- LiCu2 in P6/mmm: DFT (r2SCAN) B_0 86 GPa
- CaI2 in P-3m1: r2SCAN+rVV10 net spin moment 0.00 μB per atom
- zinc-blende InP in F-43m, at 2 GPa: GW (G0W0 from PBE) calculated minimum direct band gap 1.381 eV [lab value: InP (zincblende, F-43m) at ambient pressure: band gap = 1.42 eV (0 K)]
- InGaN2 in P3m1: DFT (PBE) mean atomic volume 13.9 Å3/atom
- Sb2SeTe2 in R3m, two-dimensional (2D) nanosheet, 1-layer-thick film: rev-vdW-DF2 cleavage energy E_cl 0.39 J/m^2
- NbRh in P4/mmm: DFT (LDA) density of electronic states g(E) within roughly 0.2 eV on either side of the Fermi level 0.796 states/eV per atom, average Fermi velocity 6.326 10⁵ m/s, Voigt–Reuss–Hill shear modulus 93.40 GPa, VRH-averaged elastic modulus E 249.9 GPa, stiffness matrix element C11 416.3 GPa, stiffness matrix element C12 140.3 GPa
- FeNiB2, (010) film, about 9 Å thick (on the ordered crystal's own axes), with Mn for the outermost Fe: DFT (LDA) calculated VBM–CBM gap 0.00 eV
- CoMnPN3 in Cc, element: Co: r2SCAN+U+V mean r2SCAN linear-response U 6.78 eV, mean linear-response V (metal–ligand, r2SCAN) 0.85 eV
- Tl2Hg2ZnSe4 in C2/c: DFT (r2SCAN) high-frequency dielectric constant 9.41
- half-Heusler TaCoSn: DFT (PBEsol) E_f -0.34 eV/atom
- BaPdP in P213, (110) surface: DFT (r2SCAN) work function 1.94 eV
- ceria (CeO2) in Fm-3m, -1% biaxial strain in the (001) plane: DFT (PBEsol) frequency of the lowest Γ-point optical mode (negative values denote imaginary frequencies) 290.5 cm⁻¹
- Nb2TaC3 in P-3m1: DFT (r2SCAN) frequency of the lowest Γ-point optical mode (negative values denote imaginary frequencies) 114.0 cm⁻¹
- FeMoO4Br in P4/nmm: r2SCAN+U mean atomic volume 18.4 Å3/atom
- Ti2NbCN2 in I4/mmm: DFT (PBEsol) E_f -1.45 eV/atom
- NbWAl6 in Cmmm: PET-OMat-S (machine-learned potential) frequency of the lowest Γ-point optical mode (negative values denote imaginary frequencies) 96.32 cm⁻¹
- NbRuNiAl in P4mm: MACE-MPA-0 (machine-learned potential) Voigt–Reuss–Hill shear modulus 58.76 GPa, VRH-averaged elastic modulus E 160.1 GPa, stiffness matrix element C11 290.3 GPa, stiffness matrix element C12 123.4 GPa, stiffness matrix element C13 175.4 GPa, stiffness matrix element C33 214.7 GPa
- NaAlSeS in Pna21: DD-r2SCANH with spin-orbit coupling E_g^dir − E_g (DD-r2SCANH) 0.12 eV
- Sr2Mn2PdSb4 in P4mm: DFT (PBE) net spin moment 0.00 μB per atom
- Mo: DFT (r2SCAN) mean atomic volume 15.6 Å3/atom [lab value: volume = 15.59 Å³/atom (diffraction)]
- CsSeO2F in Cm: DFT (r2SCAN) pressure coefficient of the mean refractive index 35.91 10⁻³ per GPa, maximum stress-optic coefficient 20.5 per TPa, maximum acousto-optic figure of merit M_2 for longitudinal waves 45.13 10⁻¹⁵ s³/kg
- ScInN2 in R3m, at 10 gigapascals: r2SCAN+rVV10 m_h* (harmonic average over directions) 0.950 m_e
- α-LiN3: HSE06, of the electrons alone, at long wavelengths birefringence magnitude 0.526, refractive index n 1.639
- CsFeO2 in I-42d, double counting: following, kelvin: 1200: PBEsol+DMFT at 1200 K magnetic-ion PDOS normalized to the total DOS at the poorer DMFT gap edge (0 when the gap is absent or determined by a wide band) 42 %
- SrFe2Ge2 in Pmmn: DFT (r2SCAN) E_f -0.26 eV/atom
- HfVWC2 in R3m: PBE+rVV10L (remark: doubtful: it includes the strain energy of another functional's geometry) E_f -0.45 eV/atom
- LiPaO3 in R3c: r2SCAN+rVV10 calculated density 7.31 g/cc, energy above the convex hull of competing phases 25 meV atom⁻¹, E_coh 6.75 eV/atom
- Au2Pb in Fd-3m, +2% biaxial strain in the (001) plane: revPBE (remark: doubtful) strain energy 3.595 meV atom⁻¹
- YPt2SnP in P4/nmm: DFT (LDA) (remark: doubtful: it includes the strain energy of another functional's geometry) E_f -0.89 eV/atom
- InNbC2 in P63mc: PBEsol+SOC m_h* (harmonic average over directions) 0.630 m_e
- K2CrF6 in I4/mmm: r2SCAN+rVV10 mean atomic volume 14.4 Å3/atom
- rock salt SrO in Fm-3m: DFT (PBE) Poisson's ratio ν_H in the Hill approximation 0.232, v_L (polycrystal) 5.687 km/s, polycrystalline shear wave velocity 3.359 km/s, Debye temperature (elastic) 426.5 K [lab value: Poisson's ratio = 0.235 (isotropic average of measured elastic constants), longitudinal speed of sound = 5.817 km/s (rock salt, single crystal, 298 K, Hill average from single-crystal constants, ultrasonic pulse), transverse speed of sound = 3.423 km/s (rock salt, single crystal, 298 K, Hill average from single-crystal constants, ultrasonic pulse), Debye temperature = 437.8 K (rock salt, 298 K, from elastic constants, Hill average of single-crystal elastic constants, ultrasonic pulse)]